Ag6AuZn5 [Immm] was studied in r2SCAN, where its average imaginary part of the interband relative permittivity (800–2500 nm) equals 19.

Within r²SCAN+U, MgMnF4 [P21/c] is found to have a max. atomic moment of 4.24 μ_B, a saturation magnetization of 0.00 T and an energy by which FM order is favored over the best competing order of -9 meV per magnetic atom.

Within r²SCAN with HSE06 band edges, a vacancy on the zinc sublattice (VZn) in ordered ZnSnAs0.5P1.5 [C2] is found to have a (2+/+) charge transition level above the VBM of 0.39 eV and a (2+/+) charge transition level below the CBM of 1.01 eV.

Li4CaB10O16(OH)4 [Pnc2] was studied in HSE06, where its calculated smallest direct band-gap energy Eg,dir equals 6.85 eV and its calculated electronic band gap Eg with SOC included equals 6.85 eV.

Within r2SCAN, La2CF [R-3m] is found to have an Im ε_inter at ħω = 0.5 eV of 3.7, an Im ε_inter at ħω = 0.75 eV of 2.2, an Im ε_inter at ħω = 1 eV of 9.1, an Im ε_inter at ħω = 1.25 eV of 3.9, an Im ε_inter at ħω = 1.5 eV of 3.0 and an Im ε_inter at ħω = 2 eV of 3.9.

Within r2SCAN, Co2Ga9 [P21/c] is found to have an atomic volume of 15 A^3/atom.

Within r2SCAN, the (0001) surface of NdMgPt [P-62m] (ending in Mg3Pt2 over Nd3Pt) is found to have a vacuum work function of 3.5 eV.

ScHf4N5 [I4/m] was studied in r2SCAN, where its optical absorption per unit volume of a small spherical particle in water between 400 and 700 nm equals 69 μm²/μm³ and its optical absorption per unit volume of a small spherical particle in water between 700 and 1350 nm equals 0.75 μm²/μm³.

Within r²SCAN+U, Sr2YbMoO6 [P21/c] is found to have a Nv at 300 K of 1.7e+20 cm⁻³, an energy separation to the next valence band of the same spin of 0.00 eV and a separation of the valence-band edges of the two spin channels of 1.38 eV.

Within r²SCAN+U, In2UBr6 [P21/c] is found to have an energy above hull (E_hull) of 40 meV atom⁻¹ and a ρ of 4.68 g cm⁻³.

Within r²SCAN+rVV10, the (10-11) surface of TlBi2 [P6/mmm] (ending in Bi over Tl) is found to have a vacuum work function of 3.9 eV.

P-4m2 AlInAs2(112) [zincblende (110)] on I4/mmm CaO2(001) was studied in r²SCAN+rVV10, where its work of separation equals 1.57 J m-2, its shortest nearest-neighbor distance across the interface equals 1.73 angstrom and its dipole-induced potential shift at the interface equals 0.65 eV.

Within HISS, spinel MnFe2O4 [Fd-3m] (on the r2SCAN+U structure) is found to have a calculated bandgap energy of 2.5 eV. Experimentally, MnFe2O4 (Fd-3m) has an optical gap of 1.5 eV (nanostructure, 6 nm, diffuse reflectance).

Within r²SCAN+rVV10, RbTmMgTe3 [Cmcm] is found to have an effective mass of holes in the a direction of 0.26 m_0, a hole effective mass along the c axis of 1.1 m_0 and a mh* along b of 2.4 m_0.

rocksalt HgS [Fm-3m] was studied in mTASK (remark: doubtful), where its extinction coefficient at 589 nm equals 0.287.

The (001) surface of Ca2CrN3 [P-1] (ending in N over Ca) was studied in r2SCAN, where its tensile surface stress τ averaged over in-plane directions equals 0.8 N/m.

Pb3SnCd2S6 [P-3m1] was studied in r2SCAN, where its ρ equals 6.651 g cm⁻³, its mean nearest-neighbour distance equals 2.858 angstrom, its a-axis lattice constant equals 4.086 angstrom, its lattice constant c equals 39.97 angstrom and its S-site bond length averaged over the 6 nearest neighbours equals 2.890 angstrom.

Within r²SCAN+rVV10, C14H17N3O2 [C2] is found to have a mean atoms-in-molecules (AIM) charge on C of 0.13 e, a mean atoms-in-molecules (AIM) charge on H of 0.07 e, a mean atoms-in-molecules (AIM) charge on O of -1.19 e and a mean atoms-in-molecules (AIM) charge on N of -0.18 e.

Within r²SCAN+rVV10 with HSE06 band edges, a phosphorus antisite on the indium site (PIn) in Sr3In2P4 [Pnnm] (growth conditions giving the lowest defect formation energy) (remark: further charges may be stable) is found to have a defect formation enthalpy with the Fermi energy at midgap of 1.81 eV.

AgAuS2 [C2/m] (at 300 K) was studied in r²SCAN+rVV10, where its lattice component of thermal conductivity (κl) equals 3.8 W/(m K), its isotopically pure κph equals 3.8 W/(m K), its lattice thermal conductivity including grain-boundary scattering (100 nm grains) equals 3.2 W/(m K), its thermal diffusivity α (lattice only) equals 2.0 mm²/s, its isochoric volumetric heat capacity equals 1.91 MJ/(m³ K) and its anharmonic phonon line width in % of frequency (heat-capacity-weighted average) equals 2.1.

Within r2SCAN, Ti3Ir2Si3 [Cmcm] is found to have an intensity reflection coefficient at 450 nm of 49 %, an intensity reflection coefficient at 550 nm of 53 %, an intensity reflection coefficient at 633 nm of 54 % and an intensity reflection coefficient at 650 nm of 54 %.

RbNa2VO4 [P21/m] was studied in r²SCAN+U, where its magnetic moment per atom equals 0.0 μB/atom.

Within HSE06, BaLa2MnSe5 [I4/mcm] is found to have a calculated smallest direct band-gap energy Eg,dir of 1.71 eV.

Within r2SCAN, Fe2Ni9Zn [P4/mmm] is found to have a Fe atomic magnetic moment μ(Fe) of 3.14 μ_B and a Zn atomic magnetic moment μ(Zn) of -0.05 μ_B.